tetragonal Mn$_2$TiSi (P4/mmm, tetragonal) by r²SCAN + SOC → m$_{orb}$(Ti) for M ∥ c -0.010 Bohr magnetons, m$_{orb}$(Ti) for M ∥ a -0.010 Bohr magnetons
non-crystalline Si–As–Se (5 at.% Si, 17 at.% As and 78 at.% Se) by r²SCAN+D3 (remark: a learned potential made the glass) → formation energy E$_f$ -0.042 eV per atom
rhombohedral MgHgZn$_3$Se$_5$ (R3m, rhombohedral) by DFT-r2SCAN → min. optical phonon freq. at Γ (imag. as negative) 23.10 cm⁻¹, directionally averaged lattice thermal conductivity κ$_L$ at 300 K 2.370 W/(m K), lattice contribution to the thermal conductivity normal to the c axis at 300 K 3.213 W/(m K), isotropic average of the lattice thermal conductivity tensor at 300 K in the absence of isotopic disorder 2.459 W/(m K)
orthorhombic CuZn$_3$ (Pmm2, orthorhombic) by DFT-r2SCAN → elastic modulus c$_{11}$ 169 GPa, elastic modulus c$_{12}$ 78.2 GPa, elastic modulus c$_{13}$ 81.7 GPa, elastic modulus c$_{22}$ 222 GPa, elastic modulus c$_{23}$ 76.8 GPa, elastic modulus c$_{33}$ 172 GPa
orthorhombic NiB (P2$_1$2$_1$2$_1$, orthorhombic) by DFT-r2SCAN → colour parameter L* 77, CIE a* -1, CIELAB b* 4, C* (CIELAB color) 4
rhombohedral ZrS$_2$ (R-3m, rhombohedral) by r²SCAN+rVV10 → B/G ratio 1.73, longitudinal acoustic velocity 4.19 km/s, shear sound velocity 2.40 km/s, average sound speed v$_{avg}$ 2.66 km/s, Debye temperature T$_D$ 278 K, minimal lattice thermal conductivity (k$_{min}$) 0.62 W/(m K)
Mo0.25W0.75Te2 on MoSe2 by r²SCAN+rVV10 with HSE06 band edges → conduction band offset (Mo$_{0.25}$W$_{0.75}$Te$_2$ relative to MoSe$_2$) 0.155 eV
Y2Fe12Co5 (R-3m) by DFT-r2SCAN → shortest Co–Co bond length 2.29 Å, minimum Fe–Co interatomic distance 2.42 Å, minimum Y–Fe interatomic distance 3.01 Å
tetragonal YBi(PO$_4$)$_2$ (I-4m2, tetragonal), Bi self-interstitial, defect formation energy minimized over growth conditions by r²SCAN with HSE06 band edges (remark: further charges may be stable) → formation energy E$_f$ of the defect with charge -3 for a Fermi level at the top of the valence band 21.96 eV
monoclinic (C$_3$H$_6$O)(Br$_2$) (C2/c, monoclinic) by r²SCAN+rVV10 → Br NQCC (absolute value) 738 MHz, max. NQR freq. (Br) 369 MHz
MgAs2 (Pna21) by DFT-PBEsol → min. optical phonon freq. at Γ (imag. as negative) 34.52 cm⁻¹, ε$_∞$ (isotropic average) 9.397, polarization-averaged long-wavelength refractive index 3.066
orthorhombic ScCl$_3$ (Pmmn, orthorhombic) by vdW-DF → volume 26.2 Å³ per atom; vs measured: ScCl3 (R-3): volume = 26.11 Å³/atom (293 K, diffraction)